SrPrCoO4 [I4mm]
functional: r2SCAN, quasi-harmonic to first order, at constant pressure, with the electrons' part, if any
heat capacity at constant pressure at 300 K by r2SCAN: 144.2 J/(mol K)

Ba4Sr12LaAsS16 [I4/m]
functional: r2SCAN+rVV10, harmonic, at constant volume
harmonic heat capacity at 298 K by r2SCAN: 806 J/(mol K)

NiPdAs4 [P21/c]
functional: r2SCAN
energy above hull: 20 meV/atom
cohesive energy: 3.66 eV/atom
states at Fermi level: 0.20 per eV per atom
unenhanced Sommerfeld coefficient: 2.82 mJ/(mol K²)
density: 7.54 g/cm³

ZrAl5 [Cmmm]
functional: r2SCAN
energy above hull: 87 meV/atom
cohesive energy: 4.20 eV/atom
states at Fermi level: 0.55 per eV per atom
unenhanced Sommerfeld coefficient: 7.74 mJ/(mol K²)
density: 3.71 g/cm³

Ru3Ni [P-6m2]
functional: PBEsol+DMFT
electronic heat capacity coefficient γ: 10.604 mJ/(mol K²)

V2AuN [R-3m]
functional: r2SCAN
energy above hull: 72 meV/atom
cohesive energy: 5.14 eV/atom
states at Fermi level: 0.42 per eV per atom
unenhanced Sommerfeld coefficient: 3.96 mJ/(mol K²)
density: 10.52 g/cm³
formation energy with spin-orbit coupling: -0.762 eV/atom

Ag2CuInS4 [I-4]
functional: r2SCAN
isochoric heat capacity (50 K): 69.6 J/(mol K)
isochoric heat capacity (100 K): 121.6 J/(mol K)
isochoric heat capacity (200 K): 170.4 J/(mol K)
isochoric heat capacity (298 K): 184.8 J/(mol K)
isochoric heat capacity (600 K): 196.0 J/(mol K)
isochoric heat capacity (1000 K): 198.4 J/(mol K)

K2CuAs [Cmcm]
functional: r2SCAN+rVV10
isochoric heat capacity (50 K): 46.4 J/(mol K)
isochoric heat capacity (100 K): 77.2 J/(mol K)
isochoric heat capacity (200 K): 92.8 J/(mol K)
isochoric heat capacity (298 K): 96.4 J/(mol K)
isochoric heat capacity (600 K): 98.8 J/(mol K)
isochoric heat capacity (1000 K): 99.6 J/(mol K)

barium yttrium oxide (BaY2O4) [Pnma]
functional: r2SCAN, quasi-harmonic to first order, at constant pressure, with the electrons' part, if any
heat capacity at constant pressure at 300 K by r2SCAN: 150.5 J/(mol K)

PdSbTe [P213]
functional: r2SCAN
vibrational entropy (50 K): 16.5 J/(mol K)
vibrational entropy (100 K): 48.6 J/(mol K)
vibrational entropy (200 K): 93.6 J/(mol K)
vibrational entropy (298 K): 122.1 J/(mol K)
vibrational entropy (600 K): 173.7 J/(mol K)
vibrational entropy (1000 K): 211.5 J/(mol K)

ZrVSi2O7 [C2]
functional: r2SCAN+U
vibrational entropy (100 K): 35 J/(mol K)
vibrational entropy (200 K): 107 J/(mol K)
vibrational entropy (298 K): 170 J/(mol K)
vibrational entropy (600 K): 321 J/(mol K)
vibrational entropy (1000 K): 450 J/(mol K)

Eu2Re2O7 [Ima2]
functional: r2SCAN
energy above hull: 61 meV/atom
cohesive energy: 5.95 eV/atom
states at Fermi level: 0.75 per eV per atom
unenhanced Sommerfeld coefficient: 19.4 mJ/(mol K²)
density: 9.20 g/cm³
formation energy with spin-orbit coupling: -2.368 eV/atom

La3Ni2Ru [P4/mmm]
functional: r2SCAN
energy above hull: 123 meV/atom
cohesive energy: 4.74 eV/atom
states at Fermi level: 0.50 per eV per atom
unenhanced Sommerfeld coefficient: 7.08 mJ/(mol K²)
density: 7.94 g/cm³

Ag3BiO4 [P-43n]
functional: r2SCAN
energy above hull: 98 meV/atom
cohesive energy: 3.20 eV/atom
states at Fermi level: 0.47 per eV per atom
unenhanced Sommerfeld coefficient: 8.88 mJ/(mol K²)
density: 8.59 g/cm³
formation energy with spin-orbit coupling: -0.368 eV/atom

CaCuRhO4 [Imma]
functional: r2SCAN
energy above hull: 106 meV/atom
cohesive energy: 4.74 eV/atom
states at Fermi level: 0.34 per eV per atom
unenhanced Sommerfeld coefficient: 5.67 mJ/(mol K²)
density: 5.26 g/cm³

VTeSe4 [C2/m], sheet, 1 layer
functional: PBEsol+DMFT
electronic heat capacity coefficient γ: 38.556 mJ/(mol K²)

CrCoAl5 [P4/mmm]
functional: r2SCAN
energy above hull: 53 meV/atom
cohesive energy: 3.99 eV/atom
states at Fermi level: 0.34 per eV per atom
unenhanced Sommerfeld coefficient: 5.60 mJ/(mol K²)
density: 3.94 g/cm³

C4H14F5N2Sc [Ibam]
functional: r2SCAN+rVV10
isochoric heat capacity (50 K): 57 J/(mol K)
isochoric heat capacity (100 K): 127 J/(mol K)
isochoric heat capacity (200 K): 211 J/(mol K)
isochoric heat capacity (298 K): 263 J/(mol K)
isochoric heat capacity (600 K): 393 J/(mol K)
isochoric heat capacity (1000 K): 491 J/(mol K)

B20 nickel monosilicide (NiSi)
functional: PBEsol+DMFT
electronic heat capacity coefficient γ: 1.350 mJ/(mol K²)
observed: NiSi (Pnma): Sommerfeld coefficient = 1.73 mJ/(mol K²)

Ca3Au2Sn [P4/mmm]
functional: r2SCAN
energy above hull: 35 meV/atom
cohesive energy: 3.51 eV/atom
states at Fermi level: 0.44 per eV per atom
unenhanced Sommerfeld coefficient: 6.30 mJ/(mol K²)
density: 7.03 g/cm³
formation energy with spin-orbit coupling: -0.786 eV/atom

Y4GeSeS2 [P2/m]
functional: r2SCAN
energy above hull: 19 meV/atom
cohesive energy: 5.57 eV/atom
states at Fermi level: 0.31 per eV per atom
unenhanced Sommerfeld coefficient: 5.92 mJ/(mol K²)
density: 5.15 g/cm³

manganese orthoborate (Mn3(BO3)2) [Pnnm]
functional: r2SCAN+U
volume at 300 K: 10.60 Å³/atom
density at 300 K: 4.02 g/cm³
static bulk modulus: 132 GPa
bulk modulus at 0 K: 128 GPa
bulk modulus at 300 K: 125 GPa
heat capacity at constant pressure at 300 K: 189 J/(mol K)
observed: volume = 10.44 Å³/atom (diffraction), density = 3.98 g/cm³ (jimboite)

WRhO4 [Cmmm], fixed WCrO4 cell
functional: PBEsol+DMFT
electronic heat capacity coefficient γ: 3.246 mJ/(mol K²)

CrMnAl2, (110) film, about 10 Å thick, with Ga for the outermost Al
functional: PBEsol+DMFT
electronic heat capacity coefficient γ: 12.824 mJ/(mol K²)